Sr2Y5As5 (I4/mmm), element: Sr by a learned potential, harmonic, on a structure that the potential relaxed and DFT didn't => ω_upper/ω_lower of the lowest phonon gap (MLIP, 1 if none) 1, MLIP zero-point energy E_ZPE 26.5 meV/atom, vibrational entropy at 298 K from a machine-learning potential 445 J/(mol K), average vibrational frequency of Sr from a machine-learning potential 82 cm^-1, MLIP-predicted per-axis RMS thermal displacement of Sr atoms at 298 K 0.155 Å
Na3AlF6 (R3) by a learned potential, harmonic, on a structure that the potential relaxed and DFT didn't => ω_upper/ω_lower of the lowest phonon gap (MLIP, 1 if none) 1.06, MLIP zero-point energy E_ZPE 54.7 meV/atom, vibrational entropy at 298 K from a machine-learning potential 229 J/(mol K) [experiment: Na3AlF6 (α, P21/c): standard entropy = 238.6 J/(mol K) (298 K)]
LaGdN6H12 (R-3) by PET-OMat, harmonic (on a structure that the potential relaxed and DFT didn't) => ω_upper/ω_lower of the lowest phonon gap (MLIP, 1 if none) 1.11, MLIP zero-point energy E_ZPE 192.7 meV/atom, vibrational entropy at 298 K from a machine-learning potential 348 J/(mol K), harmonic vibrational heat capacity at T = 298 K using a machine-learning force field (MLFF) 284 J/(mol K)
HfOsH3 (Cmcm), element: H by PET-OMat, harmonic (on a structure that the potential relaxed and DFT didn't) => ω_upper/ω_lower of the lowest phonon gap (MLIP, 1 if none) 3.53, MLIP zero-point energy E_ZPE 129.5 meV/atom, vibrational entropy at 298 K from a machine-learning potential 87.0 J/(mol K), harmonic vibrational heat capacity at T = 298 K using a machine-learning force field (MLFF) 65.5 J/(mol K), average vibrational frequency of H from a machine-learning potential 1081 cm^-1, MLIP-predicted per-axis RMS thermal displacement of H atoms at 298 K 0.142 Å
AgLaTe2 (P-421m) by a learned potential, harmonic, on a structure that the potential relaxed and DFT didn't => ω_upper/ω_lower of the lowest phonon gap (MLIP, 1 if none) 1, MLIP zero-point energy E_ZPE 16.6 meV/atom, vibrational entropy at 298 K from a machine-learning potential 199.2 J/(mol K)
Ag4TeS7 (R3) by a learned potential, harmonic, on a structure that the potential relaxed and DFT didn't => ω_upper/ω_lower of the lowest phonon gap (MLIP, 1 if none) 1.06, MLIP zero-point energy E_ZPE 32.1 meV/atom, vibrational entropy at 298 K from a machine-learning potential 438 J/(mol K)
MgB2N2 (R-3m) by a learned potential, harmonic, on a structure that the potential relaxed and DFT didn't => ω_upper/ω_lower of the lowest phonon gap (MLIP, 1 if none) 1.07, MLIP zero-point energy E_ZPE 119.8 meV/atom, vibrational entropy at 298 K from a machine-learning potential 34.0 J/(mol K)
CsHg4Cl5 (C2/m) by PET-MAD, harmonic (on a structure that the potential relaxed and DFT didn't) => ω_upper/ω_lower of the lowest phonon gap (MLIP, 1 if none) 1.43, MLIP zero-point energy E_ZPE 19.0 meV/atom, vibrational entropy at 298 K from a machine-learning potential 499 J/(mol K), harmonic vibrational heat capacity at T = 298 K using a machine-learning force field (MLFF) 242 J/(mol K)
NaH (Fm-3m), element: Na by PET-MAD, harmonic (on a structure that the potential relaxed and DFT didn't) => ω_upper/ω_lower of the lowest phonon gap (MLIP, 1 if none) 1.96, MLIP zero-point energy E_ZPE 78.9 meV/atom, vibrational entropy at 298 K from a machine-learning potential 38.2 J/(mol K), harmonic vibrational heat capacity at T = 298 K using a machine-learning force field (MLFF) 34.4 J/(mol K), average vibrational frequency of Na from a machine-learning potential 157 cm^-1, MLIP-predicted per-axis RMS thermal displacement of Na atoms at 298 K 0.134 Å [experiment: standard entropy = 40 J/(mol K) (298.15 K, evaluated compilation), heat capacity = 36.39 J/(mol K) (298 K)]
RbBa3Bi2H (Imm2), element: Ba by PET-MAD, harmonic (on a structure that the potential relaxed and DFT didn't) => ω_upper/ω_lower of the lowest phonon gap (MLIP, 1 if none) 4.04, MLIP zero-point energy E_ZPE 30.1 meV/atom, vibrational entropy at 298 K from a machine-learning potential 331.8 J/(mol K), harmonic vibrational heat capacity at T = 298 K using a machine-learning force field (MLFF) 158.2 J/(mol K), average vibrational frequency of Ba from a machine-learning potential 67 cm^-1, MLIP-predicted per-axis RMS thermal displacement of Ba atoms at 298 K 0.133 Å
PbBi3F2 (P-3m1) by a learned potential, harmonic, on a structure that the potential relaxed and DFT didn't => ω_upper/ω_lower of the lowest phonon gap (MLIP, 1 if none) 1.03, MLIP zero-point energy E_ZPE 20.5 meV/atom, vibrational entropy at 298 K from a machine-learning potential 288.6 J/(mol K)
Cs2GeF6 (Fm-3m), element: Cs by PET-OMAD, harmonic (on a structure that the potential relaxed and DFT didn't) => ω_upper/ω_lower of the lowest phonon gap (MLIP, 1 if none) 2.24, MLIP zero-point energy E_ZPE 44.1 meV/atom, vibrational entropy at 298 K from a machine-learning potential 301.5 J/(mol K), harmonic vibrational heat capacity at T = 298 K using a machine-learning force field (MLFF) 193.5 J/(mol K), average vibrational frequency of Cs from a machine-learning potential 55 cm^-1, MLIP-predicted per-axis RMS thermal displacement of Cs atoms at 298 K 0.163 Å
Mn3Ni4Be2Tl (I4/mmm) by PET-OMat, harmonic (on a structure that the potential relaxed and DFT didn't) => ω_upper/ω_lower of the lowest phonon gap (MLIP, 1 if none) 1.66, MLIP zero-point energy E_ZPE 43.6 meV/atom, vibrational entropy at 298 K from a machine-learning potential 286 J/(mol K), harmonic vibrational heat capacity at T = 298 K using a machine-learning force field (MLFF) 219 J/(mol K)
CaMg4Ag2Ge2 (P4/mmm), element: Ca by a learned potential, harmonic, on a structure that the potential relaxed and DFT didn't => ω_upper/ω_lower of the lowest phonon gap (MLIP, 1 if none) 1, MLIP zero-point energy E_ZPE 29.6 meV/atom, vibrational entropy at 298 K from a machine-learning potential 315.0 J/(mol K), average vibrational frequency of Ca from a machine-learning potential 129 cm^-1, MLIP-predicted per-axis RMS thermal displacement of Ca atoms at 298 K 0.115 Å
CaCuSb (P63/mmc), element: Ca by PET-MAD, harmonic (on a structure that the potential relaxed and DFT didn't) => ω_upper/ω_lower of the lowest phonon gap (MLIP, 1 if none) 1, MLIP zero-point energy E_ZPE 24.3 meV/atom, vibrational entropy at 298 K from a machine-learning potential 117.3 J/(mol K), harmonic vibrational heat capacity at T = 298 K using a machine-learning force field (MLFF) 72.0 J/(mol K), average vibrational frequency of Ca from a machine-learning potential 149 cm^-1, MLIP-predicted per-axis RMS thermal displacement of Ca atoms at 298 K 0.105 Å
TlGaSn2Se6 (P1), element: Tl by PET-MAD, harmonic (on a structure that the potential relaxed and DFT didn't) => ω_upper/ω_lower of the lowest phonon gap (MLIP, 1 if none) 1.47, MLIP zero-point energy E_ZPE 23.4 meV/atom, vibrational entropy at 298 K from a machine-learning potential 455 J/(mol K), harmonic vibrational heat capacity at T = 298 K using a machine-learning force field (MLFF) 239 J/(mol K), average vibrational frequency of Tl from a machine-learning potential 22 cm^-1